First-principles data

compound & symmetry & system & method & remark & result & expt. \\
\hline
CdI2-type titanium dichloride & - & double counting: following, kelvin: 600 & PBEsol+DMFT at 600 K & - & minimum of the magnetic-ion character at the VBM and at the CBM (DMFT, 0 if gapless or if the gap is set by a wide band) 93 % & - \\
L12 Pt$_3$Al & - & - & r2SCAN+rVV10 & - & magnetization M 0.00 μ_B/atom & - \\
TiCd & P4/nmm, tetragonal & - & DFT (PBEsol) & - & mean atomic volume 18.2 Å^3/atom & volume = 18.88 Å³/atom (diffraction) \\
iron sesquioxide & R$\bar{3}$c, rhombohedral & (0001) slab, slab thickness = 4.4 Å & DFT (PBEsol) & doubtful & work function φ 4.04 eV & Fe2O3 (α, R-3c): work function = 5.4 eV (single crystal, (0001) face, polished and annealed) \\
Ca2PtH4 & I4/mmm & temperature: 600, bands: hse06, doping: 20 & Boltzmann transport at a constant relaxation time (r2SCAN's bands fitted to HSE06's, with spin-orbit coupling) & - & S (n-type, 10²⁰ cm⁻³, 600 K, constant τ) -205 μV K⁻¹; electron m*$_{cond}$ at n = 10²⁰ cm⁻³ and 600 K 0.19 mₑ; Fermi surface complexity factor at 600 K for an electron concentration of 10²⁰ cm⁻³ 13.7; n-type PF_max (600 K, τ = 10 fs) 65.3 μW/(cm K²); (S²σ)_max for electron doping along the highest-PF axis (CRTA, τ = 10 fs, T = 600 K) 98.1 μW/(cm K²); peak σS² along the most favorable axis relative to σS² along the least favorable axis at equal n-type doping (600 K) 465.4 & - \\
CsVBr$_3$ & P6$_3$/mmc, hexagonal & transition: Néel & r2SCAN+U fit to orders, mean field & - & mean-field Néel temperature T_N from energy mapping 326 K & - \\
WTiN & Pmn2$_1$, orthorhombic & - & DFT (PBEsol) & - & mean atomic volume 11.8 Å^3/atom & - \\
NaPCO & R3m, rhombohedral & - & vdW-DF-C09 & - & min. optical phonon freq. at Γ (imag. as negative) 85.46 cm-1 & - \\
BaCr$_3$O$_6$ & C2/m, monoclinic & - & PBE+U & the magnetic order is undecided & largest atomic magnetic moment 2.31 μ_B; saturation magnetization 0.66 T; unsigned degree of spin polarisation at E$_F$ 100 %; energy by which FM order is favored over the best competing order 1 meV per magnetic atom & - \\
Ba$_2$P$_7$Cl & P2$_1$/m, monoclinic & - & DFT (PBE) & - & magnetization M 0.00 μ_B/atom & - \\
ScInN$_2$ & P3m1, trigonal & +1.2% (0001) biaxial strain & DFT (PBEsol) & - & calculated direct gap E$_g$,dir 1.420 eV & - \\
CaBeGe & P4/nmm, tetragonal & compare: mixture & PBEsol against the same mixture & - & energy above the competing phase assemblage at the GGA-PBEsol level 55 meV/atom & - \\